Computed values

According to r²SCAN, RbTlC4O4 (C2/m) has a volume of 18 Å³/atom.

At the r²SCAN level, Mg2RuRh (Pmmn) shows a volume of 15 Å³/atom.

According to r²SCAN, Li2BaCdAs2 (Pmc21) has a volume of 23 Å³/atom.

According to PBE0, RbK3Nb3SbO12 (R-3m) has a volume of 15 Å³/atom.

At the PBE level, Y2RuH2 (I4/mmm) shows a volume of 15 Å³/atom.

At the r2SCAN+rVV10 level, Sr2Mg2Bi2O (I4/mmm) (non-spin-polarized) shows a volume of 25 Å³/atom.

According to r²SCAN, Li2CaNH (P3m1) has a volume of 12 Å³/atom.

According to r²SCAN, Ta2SiTe2 (R3m) has a volume of 25 Å³/atom.

At the r²SCAN level, SrIrSn2 (Cmcm) shows a volume of 24 Å³/atom.

According to rev-vdW-DF2, WB2Se2S2 (P3m1) has a volume of 17 Å³/atom.

At the PBE level, LaScO3 (P-6m2) shows a volume of 19 Å³/atom. Measurements on LaScO3 (Pnma) find a volume of 13.31 Å³/atom (diffraction).

According to PBEsol, hexagonal diamond Si (P63/mmc) ((0001) biaxial strain, ε = +2%) has a volume of 21 Å³/atom. Measurements on unstrained Si (Fd-3m) find a volume of 20.02 Å³/atom (298 K, diffraction).

According to r²SCAN, ordered HfSiSe0.5S0.5 (P4mm) has a volume of 18 Å³/atom.

According to r²SCAN, YAlN2 (P4/nmm) has a volume of 12 Å³/atom.

At the r²SCAN level, BaCu2O4 (I41/a) shows a volume of 13 Å³/atom.

At the r²SCAN level, YRhGa2 (Cmcm) shows a volume of 18 Å³/atom.

At the r2SCAN+rVV10 level, FeO(OH) (R3m) shows a volume of 9 Å³/atom. In the lab, FeO(OH) (Cmc21) shows a volume of 9.32 Å³/atom (diffraction).

At the r²SCAN level, RbPd2Pb (R-3m) shows a volume of 30 Å³/atom.

According to r2SCAN+rVV10, LaOBr3 (Cmc21) has a volume of 29 Å³/atom.

According to PBEsol, YNiSi2 (Cmcm) has a volume of 16 Å³/atom.

At the PBEsol level, Nb (3 GPa) shows a volume of 17 Å³/atom. Experiment gives Nb (Im-3m) at ambient pressure a volume of 17.98 Å³/atom (diffraction).

According to r²SCAN, Ca2AuAs (Fm-3m) has a volume of 24 Å³/atom.

According to r²SCAN, Ba2B6O9(OH)4 (P21) has a volume of 10 Å³/atom. In experiments on it, the volume is 9.86 Å³/atom (296 K, diffraction).

According to SevenNet-l3i5 (machine-learned potential), Ti2Rh5Cu2Al5 (P4mm) has a volume of 14 Å³/atom.